Simulation summary

r²SCAN+SOC predicts that GaCuTe2 [R3m] (remark: The undoped crystal's own electrons and holes change the coefficient by 10 μV/K or more up to 10²⁰ per cm³ at 300 K, up to 10²¹ at 600 K and up to 10²¹ at 900 K, and the second set's often at heavier doping and lower temperature too. Those values, of which some even have their sign reversed, hang on the overlap, and on giving electrons and holes the same relaxation time. r2SCAN can close a real gap. HSE06 gives these bands no gap) has a undoped conductivity over relaxation time (300 K) of 34 ×10¹⁸ per Ω m s, a undoped conductivity over relaxation time (600 K) of 39 ×10¹⁸ per Ω m s and a undoped conductivity over relaxation time (900 K) of 45 ×10¹⁸ per Ω m s.

r²SCAN with HSE06 band edges predicts that Tb-site Ho in Ti2Tb2O5S2 [I4/mmm] (in the growth that favours it most) has a formation energy with Fermi level in mid gap of 0.05 eV.

r²SCAN shifted to the HSE06 gap predicts that ZnVO(AsO4) [Pnma] has a refractive index at 589 nm (along a) of 1.80, a refractive index at 589 nm (along b) of 1.89 and a refractive index at 589 nm (along c) of 1.86.

r²SCAN+rVV10 gives Bi3Y6SbTe2 [C2/m] a resistivity times mean free path along worst axis of 27.5 ×10⁻¹⁶ Ω m².

r²SCAN+U shifted to the HSE06 gap predicts that CrMnAsO6 [P42nm] has a refractive index at 589 nm (across c) of 2.44 and a refractive index at 589 nm (along c) of 2.62.

r²SCAN+U predicts that BiMn3O8 [P4332] has an electrons per atom (filled shells, Bi 6s) of 1.6, a band centre from the valence band top (filled shells, Bi 6s) of -8.41 eV, an electrons per atom (filled shells, Bi 6p) of 1.1, a band centre from the valence band top (filled shells, Bi 6p) of -3.93 eV, an electrons per atom (filled shells, Mn 3d) of 4.8 and a band centre from the valence band top (filled shells, Mn 3d) of -3.83 eV.

Measurements on HfAl3 (I4/mmm) find a formation enthalpy of -148 kJ/mol (powder, 300 K, high-temperature direct drop calorimetry). PET-OMat (a learned potential that was trained on PBE), at its own relaxed structure and not DFT's gives D023 HfAl3 [I4/mmm] a formation energy of -0.4 eV per atom.

r²SCAN gives Hf3RhS6 [R-3] a log moment slope with log volume of 3.85 and a hydrostatic bulk modulus of 70.7 GPa.

r²SCAN predicts that Al9Mg2Ca3 [Immm] has a shear modulus of 33.0 GPa, a Young's modulus of 82.8 GPa, a Poisson ratio of 0.25, a density of 2.29 g/cm³, a hydrostatic bulk modulus of 55.6 GPa and a universal anisotropy index of 0.55.

PBEsol gives Zn2Ni9Fe [P4/mmm] (at 5 GPa) a magnetic moment of 0.5 μB per atom.

PET-OMat-S (machine-learned potential) gives YPt2Ge2 [P4/nmm] a lowest optical phonon at the zone centre (negative if imaginary) of 46.18 cm⁻¹.

r²SCAN+rVV10 predicts that a Pm-3m NiAl(110)/P-1 In4Sn3O12(001) junction (remark: this method failed a lab check: work of separation) has a work of separation of 2.11 J/m².

r²SCAN predicts that Sn2Zn3Ir2 [P63/mmc] has a wavelength (dip in reflectance) of 580 nm and a reflectance (dip in reflectance) of 39 %.

r²SCAN predicts that MgGaAlTe3Se [P1] has a Frohlich binding (hole) of 26 meV and a Frohlich binding (electron) of 17 meV.

PBEsol gives Al3PdTa2 [P63/mmc] (remark: without LO-TO splitting) a highest zone-center phonon of 534 cm⁻¹.

r²SCAN gives PrBS3 [Pna21] (at 600 K) a lattice thermal conductivity (a) of 0.68 W/(m K), a lattice thermal conductivity (b) of 0.74 W/(m K) and a lattice thermal conductivity (c) of 1.1 W/(m K).